Calculated properties

Crystal & Symmetry & System & Theory & Result & observed \\
\hline
tantalum nickel boride TaNiB$_2$ & Pnma & - & r²SCAN, at 300 K with vibrations & r2SCAN volume at 300 K including vibrational effects 9.56 Å3/atom & volume 9.58 Å³/atom (diffraction) \\
body-centered cubic elemental tantalum & - & pressure: 8 GPa & DFT-PBEsol & V/N 17.1 Å3/atom & Ta (Im-3m) at ambient pressure: volume 18.01 Å³/atom (diffraction) \\
scandium indium oxide ScInO$_2$ & R$\bar{3}$m & - & r²SCAN+rVV10 & bulk modulus B$_0$ 135 GPa & - \\
LaPtAu & P63/mmc & - & DFT (r2SCAN) & calculated energy band gap 0.00 eV & - \\
WAs$_2$ (tungsten diarsenide) & C2/m & - & DFT-PBEsol & V/N 16.7 Å3/atom & - \\
Cs3MnCl4 & R-3m & - & r²SCAN+U & largest atom-resolved magnetic moment 4.46 Bohr magnetons; saturation magnetisation μ_0M_s 0.00 T; energy change from FM to the most stable non-FM ordering -67 meV per magnetic atom & - \\
cubic rubidium hexafluorogermanate & - & - & r²SCAN+rVV10 & V/N 16.4 Å3/atom & Rb2GeF6 (P63mc): volume 16.35 Å³/atom (diffraction) \\
Li3TlP2 & I-42d & - & hybrid DFT (HSE06) & calculated lowest direct bandgap 1.36 eV & - \\